Experimental results

compound	unit-cell volume (experimental) [Å³]
CeNiSb3 (Pbcm, 60 atoms per cell, diffraction)	1440
KSn3As3 (Pnma, Z = 4, 173 K, X-ray diffraction)	801.4
Ca3PbO (antiperovskite, Pm-3m, 5 atoms per cell)	113.9
Ba2YbRuO6 (Fm-3m, 40 atoms per cell, 100 K, neutron powder diffraction)	566.7